Calculated properties

compound & symmetry & observed & method & result \\
\hline
Zr3Pt3Zn2Al & Amm2 & - & r²SCAN & modulus of elasticity in shear 56.8 GPa; E-modulus 153 GPa; Poisson's ratio ν 0.34; crystallographic density Dx 10.7 g cm⁻³; hydrostatic bulk modulus 161 GPa; elastic anisotropy index Aᵁ 0.83 \\
Rh3SrB2 & P6/mmm & - & r²SCAN & modulus of elasticity in shear 107 GPa; E-modulus 272 GPa; Poisson's ratio ν 0.27; crystallographic density Dx 8.58 g cm⁻³; hydrostatic bulk modulus 197 GPa; elastic anisotropy index Aᵁ 0.12 \\
Ga4ZnNi4Co3 & P4/mmm & - & r²SCAN & modulus of elasticity in shear 58 GPa; E-modulus 157 GPa \\
CuPt2Mg4 & R-3m & - & r²SCAN & modulus of elasticity in shear 29.4 GPa; E-modulus 79.6 GPa; Poisson's ratio ν 0.35; crystallographic density Dx 7.58 g cm⁻³; hydrostatic bulk modulus 89.5 GPa; elastic anisotropy index Aᵁ 0.57 \\
RhMg2Sc2 & I4/mmm & - & r²SCAN & modulus of elasticity in shear 31.4 GPa; E-modulus 80.9 GPa; Poisson's ratio ν 0.29; crystallographic density Dx 3.90 g cm⁻³; hydrostatic bulk modulus 62.5 GPa; elastic anisotropy index Aᵁ 1.3 \\
Na3B5O8S & P21/c & - & r²SCAN & modulus of elasticity in shear 28 GPa; E-modulus 68 GPa \\
ZnGaSbTe & Pmn21 & - & r2SCAN+rVV10 & modulus of elasticity in shear 29 GPa; E-modulus 75 GPa \\
Bi2MgZrO6 & R3 & - & r²SCAN & modulus of elasticity in shear 33.7 GPa; E-modulus 89.2 GPa; Poisson's ratio ν 0.32; crystallographic density Dx 7.63 g cm⁻³; hydrostatic bulk modulus 81.5 GPa; elastic anisotropy index Aᵁ 3.9 \\
ZnBi2S4 & Fd-3m & - & r2SCAN+rVV10 & modulus of elasticity in shear 23.8 GPa; E-modulus 64.1 GPa; Poisson's ratio ν 0.35; crystallographic density Dx 5.88 g cm⁻³; hydrostatic bulk modulus 69.9 GPa; elastic anisotropy index Aᵁ 0.06 \\
InCuSe2 & Pbam & InCuSe2 (I-42d): shear modulus 21.81 GPa (polycrystal, 295 K, from pulse-echo speeds of sound); InCuSe2 (chalcopyrite, I-42d): Young's modulus 68.8 GPa (ultrasound) & r2SCAN+rVV10 & modulus of elasticity in shear 16 GPa; E-modulus 42 GPa \\
MgZn4S5 & P3m1 & - & r²SCAN & modulus of elasticity in shear 31 GPa; E-modulus 81 GPa \\
SnSbTe3 & P21/m & - & r2SCAN+rVV10 & modulus of elasticity in shear 11.3 GPa; E-modulus 30.4 GPa; Poisson's ratio ν 0.35; crystallographic density Dx 6.40 g cm⁻³; hydrostatic bulk modulus 33.4 GPa; elastic anisotropy index Aᵁ 0.26 \\